Computed values

According to GW (G0W0@PBEsol), ordered GeS0.25Se0.75 [#6] has a calculated energy gap of 1.26 eV. As measured, GeS0.25Se0.75 (alloy, Pnma) has a band gap of 1.27 eV (nanostructure, diffuse reflectance).
At the HSE06 hybrid DFT level, As2BiY3 [#164] (P-3m1 order with 17% unlike pairs) shows a calculated energy gap of 0.00 eV.